HfB2O5 (P2_1/c, no. 14) by Boltzmann equation in r2SCAN -> share of the lattice thermal conductivity that is tunnelling between modes at 300 K by the Boltzmann equation in r2SCAN 3.54 %, ratio of the best direction's lattice thermal conductivity to the worst's at 300 K by the Boltzmann equation in r2SCAN 1.29, lattice thermal conductivity in r2SCAN at 300 K in the worst direction 11.8 W/(m K), mean width of the phonons, as a share of their frequency, at 300 K by the Boltzmann equation in r2SCAN 0.88 %, mean lattice thermal conductivity at 300 K by the Boltzmann equation in r2SCAN 12.94 W/(m K)
In2Te2S (Imm2, no. 44) by Boltzmann equation in r2SCAN+rVV10 -> share of the lattice thermal conductivity that is tunnelling between modes at 300 K by the Boltzmann equation in r2SCAN 1.51 %, ratio of the best direction's lattice thermal conductivity to the worst's at 300 K by the Boltzmann equation in r2SCAN 2.57, lattice thermal conductivity in its worst direction at 300 K by the Boltzmann equation in r2SCAN 1.72 W/(m K), mean width of the phonons, as a share of their frequency, at 300 K by the Boltzmann equation in r2SCAN 2.03 %, mean lattice thermal conductivity in r2SCAN with dispersion forces at 300 K 2.93 W/(m K)
Cd4ZnO5 (I-4) by Boltzmann equation in r2SCAN -> share of the lattice thermal conductivity that is tunnelling between modes at 300 K by the Boltzmann equation in r2SCAN 2.56 %, ratio of the best direction's lattice thermal conductivity to the worst's at 300 K by the Boltzmann equation in r2SCAN 1.06, lattice thermal conductivity in its worst direction at 300 K by the Boltzmann equation in r2SCAN 7.51 W/(m K), mean width of the phonons, as a share of their frequency, at 300 K by the Boltzmann equation in r2SCAN 1.31 %, mean lattice thermal conductivity in r2SCAN at 300 K 7.82 W/(m K)
ikunolite (Bi4S3) (R-3m, no. 166) by Boltzmann equation in r2SCAN+D4 -> share of the lattice thermal conductivity that is tunnelling between modes at 300 K by the Boltzmann equation in r2SCAN 14.00 %, mean width of the phonons, as a share of their frequency, in r2SCAN with dispersion forces at 300 K 5.4 %
Ga2Sr2O5 (Pbca, no. 61) by Boltzmann equation in r2SCAN -> share of the lattice thermal conductivity that is tunnelling between modes at 300 K by the Boltzmann equation in r2SCAN 24.04 %, mean width of the phonons, as a share of their frequency, at 300 K by the Boltzmann equation in r2SCAN 3.12 %
ordered Mg0.25Hg0.25Cd0.5Se (I-42m, no. 121) by Boltzmann equation in r2SCAN+rVV10 -> share of the lattice thermal conductivity that is tunnelling between modes at 300 K by the Boltzmann equation in r2SCAN 7.70 %, ratio of the best direction's lattice thermal conductivity to the worst's at 300 K by the Boltzmann equation in r2SCAN 1.05, lattice thermal conductivity in its worst direction at 300 K by the Boltzmann equation in r2SCAN 1.32 W/(m K), mean width of the phonons, as a share of their frequency, at 300 K by the Boltzmann equation in r2SCAN 3.64 %, mean lattice thermal conductivity at 300 K by the Boltzmann equation in r2SCAN 1.36 W/(m K)
thortveitite (Sc2Si2O7) (C2/m, no. 12) by Boltzmann equation in r2SCAN -> share of the lattice thermal conductivity that is tunnelling between modes at 300 K by the Boltzmann equation in r2SCAN 4.33 %, ratio of the best direction's lattice thermal conductivity to the worst's at 300 K by the Boltzmann equation in r2SCAN 1.10, lattice thermal conductivity in its worst direction at 300 K by the Boltzmann equation in r2SCAN 8.97 W/(m K), mean width of the phonons, as a share of their frequency, at 300 K by the Boltzmann equation in r2SCAN 1.75 %, mean lattice thermal conductivity in r2SCAN at 300 K 9.54 W/(m K); vs observed: thermal conductivity = 9.3 W/(m K) (polycrystal, 295 K, steady-state thermoreflectance)